crystal  symmetry  case  theory  remark  result  observed
delta-WN  P-6m2  -  optB88-vdW  -  electronic DOS in a window of about ±0.2 eV centered on the Fermi energy 0.527 states/eV per atom; average Fermi velocity 6.910 10⁵ m/s  -
Na4NiRhO6  C2  -  r2SCAN meta-GGA  -  average spin moment per Ni atom including induced moments 0.88 μB; average spin moment per Rh atom including induced moments 1.88 μB  -
GdBi2O4Cl  P4/mmm  neutral O vacancy defect (Vac_O), O-rich regime  r2SCAN meta-GGA  -  E_form 4.14 eV  -
Rb2Rh(NO3)5·H2O  P-1  -  HSE06 hybrid DFT  -  calculated bandgap energy 4.64 eV  -
Ag2CuAsS4  I-4  -  r2SCAN+SOC  The undoped crystal's own electrons and holes change the coefficient by 10 μV/K or more up to 10¹⁸ per cm³ at 600 K and up to 10¹⁹ at 900 K, and the second set's often at heavier doping and lower temperature too. Those values, of which some even have their sign reversed, hang on the gap, and on giving electrons and holes the same relaxation time. r2SCAN usually makes a gap too narrow. HSE06 gives these bands a gap of 1.34 eV  undoped electrical conductivity over relaxation time along the a axis at 300 K 3.8e-05 ×10¹⁸ per Ω m s; undoped electrical conductivity over relaxation time along the a axis at 600 K 0.027 ×10¹⁸ per Ω m s; undoped electrical conductivity over relaxation time along the a axis at 900 K 0.30 ×10¹⁸ per Ω m s; relaxation-time-normalized electrical conductivity of the undoped crystal parallel to the c axis at 300 K 4.1e-05 ×10¹⁸ per Ω m s; relaxation-time-normalized electrical conductivity of the undoped crystal parallel to the c axis at 600 K 0.029 ×10¹⁸ per Ω m s; relaxation-time-normalized electrical conductivity of the undoped crystal parallel to the c axis at 900 K 0.28 ×10¹⁸ per Ω m s  -
Na5LuW4O16  I41/a  -  HSE06 hybrid DFT  -  calculated E_g^dir 6.10 eV; calculated E_gap with SO coupling 6.07 eV; calculated direct gap E_g,dir with spin-orbit coupling included 6.07 eV  -
Zr4AlSiN2  P-6m2  -  r2SCAN meta-GGA  -  room-temperature resistivity 37.4 micro-ohm cm  -
MnSnSb2O8  Cmmm  -  r2SCAN+rVV10  not the ground state  electronic DOS in a window of about ±0.4 eV centered on the Fermi energy 0.157 states/eV per atom; degree of spin polarisation around E_F 88.82 %; largest on-site spin moment 4.239 μB  -
CaGe2O5  P-1  Pt substituting for Ca, 1 in 4  evGW0@r2SCAN  -  calculated width of the largest electronic gap close to E_F 3.283 eV; calculated E_LUMO − E_HOMO 3.283 eV  -
alpha-Y2TiO5(210)  -  4 O termination above O, from the bulk band edges  r2SCAN meta-GGA  -  surface electron affinity χ 2.70 eV  -
monoclinic libethenite (Cu2(PO4)(OH))  -  -  r2SCAN meta-GGA  -  calculated bandgap energy 1.17 eV  Cu2(PO4)(OH) (Pnnm): band gap = 3.43 eV (powder, diffuse reflectance)
Si(110) [Fd-3m]/LaAlO3(10-14) [R-3c] interface  -  -  r2SCAN+rVV10  -  interface separation energy 2.07 J/m^2; minimum interfacial distance 1.75 Å; interface dipole 2.46 eV  -
GaSb0.75As0.25/ZnTe, coherently strained to (110)-oriented ZnTe  -  -  HSE06+SOC  -  valence band lineup (GaSb0.75As0.25 measured from ZnTe) 0.701 eV; calculated band gap E_g of GaSb0.75As0.25 0.311 eV; calculated band gap E_g of ZnTe 1.989 eV  -
Y2CuScTe5  Cmc2_1  -  r2SCAN+rVV10  -  E above hull 45 meV/atom; cohesive energy of the solid 4.59 eV atom⁻¹; crystal density 6.33 g cm⁻³; formation energy with SOC -1.294 eV atom⁻¹  -
La3Ir3Sb4  I-43d  -  r2SCAN meta-GGA  -  Fermi-level DOS projected onto La 5d orbitals (per eV per La atom) 0.61; Fermi-level DOS projected onto La 4f orbitals (per eV per La atom) 0.089; Fermi-level DOS projected onto Ir 5d orbitals (per eV per Ir atom) 0.67; Fermi-level DOS projected onto Sb 5s orbitals (per eV per Sb atom) 0.023; Fermi-level DOS projected onto Sb 5p orbitals (per eV per Sb atom) 0.57  -
TiNbI6  C2/m  -  r2SCAN+U+rVV10  -  opposite-spin valence band edge below the VBM 1.08 eV; E_CBM(opposite spin) − E_CBM 0.29 eV  -
FrLaZnSe3  Cmcm  -  r2SCAN+rVV10  -  mean Fr Bader volume 43.3 Å3; mean La Bader volume 21.6 Å3; mean Zn Bader volume 15.1 Å3; mean Se Bader volume 39.1 Å3  -
LiNbO2(0001) [P6_3/mmc]/MgF2(100) [P4_2/mnm]  -  -  r2SCAN+rVV10 with HSE06 band edges  -  valence band lineup (LiNbO2 measured from MgF2) 9.05 eV; conduction band lineup (LiNbO2 measured from MgF2) 1.77 eV  -
AgCoS2  R3m  -  r2SCAN shifted to the HSE06 gap  -  refractive index in the long-wavelength limit 3.37; high-frequency dielectric constant 11.4; real part of the complex refractive index at 589 nm 4.78; long-wavelength birefringence 0.034; birefringence (λ = 589 nm) 0.431; lowest photon energy with direct absorption coefficient α_dir ≥ 1 μm⁻¹ 2.12 eV  -
C11H21N3  Cc  -  r2SCAN+rVV10  -  m_e* (DOS) 1.4 m0; effective DOS N_c (T = 300 K) 4e+19 cm^-3; energy difference between the first and second conduction bands 0.30 eV; hole effective mass 20 m0; valence-band density-of-states effective mass 11 m0; effective density of states at the valence band edge at 300 K 9.2e+20 cm^-3  -
FeInF3  I4/mcm  -  r2SCAN+U  -  E above hull 70 meV/atom; crystal density 5.16 g cm⁻³  -
InAlTe3  Cc  interstitial H  HSE06 hybrid DFT  -  ε(+/−) − E_v 0.89 eV; E_c − ε(+/−) 0.71 eV  -
RaAgSF  P4/nmm  uniaxially strained by +1.5% along [001]  HSEsol  -  calculated direct gap E_g,dir 2.120 eV  -
Ca3AgAl3Si2  P-62m  -  r2SCAN meta-GGA  -  reflection dip wavelength λ_dip 700 nm; reflectance at the dip 49 %  -
Mg3NBi  Pm-3m  -  r2SCAN meta-GGA  -  lowest zone-center optical phonon frequency (negative if imaginary) 141.8 cm^-1; lattice thermal conductivity (κ_xx + κ_yy + κ_zz)/3 at 300 K 6.868 W/m-K; isotropic average of the lattice thermal conductivity tensor at 300 K in the absence of isotopic disorder 7.003 W/m-K  -
Nb2NiSe2S4  C2/m  -  r2SCAN+rVV10  -  cell volume per atom 20.2 Å^3/atom  -
V11Cr  Cmmm  -  r2SCAN meta-GGA  -  principal component of the electric field gradient at the chromium site -0.23 ×10²¹ V/m²; asymmetry parameter η of the Cr EFG tensor 0.99; unsigned quadrupole coupling constant (QCC) of Cr 0.850 MHz; highest pure quadrupole resonance frequency of chromium 0.490 MHz  -
KV2SbO8  Pnma  -  r2SCAN shifted to the HSE06 gap  -  lowest photon energy with direct absorption coefficient α_dir ≥ 1 μm⁻¹ 4.81 eV; calculated excess of the optical onset over the energy gap 0.23 eV; lowest photon energy with direct absorption coefficient α_dir ≥ 10 μm⁻¹ 5.05 eV; linear absorption coefficient (direct transitions, 589 nm) 0.00 per μm; limiting efficiency of a 0.5-micrometre-thick solar cell based on the direct absorption spectrum 0.0 %  -
K2Y2TeS6  C2/m  -  r2SCAN+rVV10  -  electron effective mass m* 1.90 m0  -
Ti3AuAl2  Cmmm  (010) surface, ending in Ti over Al  r2SCAN meta-GGA  -  work function Φ 4.02 eV  -
La4AgGeO  Cmcm  -  r2SCAN meta-GGA  -  DOS at E_F 0.63 per eV per atom  -
non-crystalline Al2HfO5  -  Zr substituting for Hf (Zr_Hf), site-averaged  HSE06 hybrid DFT  this method missed its lab check; a learned potential made the glass; only 3 of 6 sites gave a value  +1 → 0 charge transition level above the valence band top, atoms fixed in the relaxed structure of charge state +1 2.45 eV; vertical CTL (+1 → 0) depth from the CBM 3.19 eV  -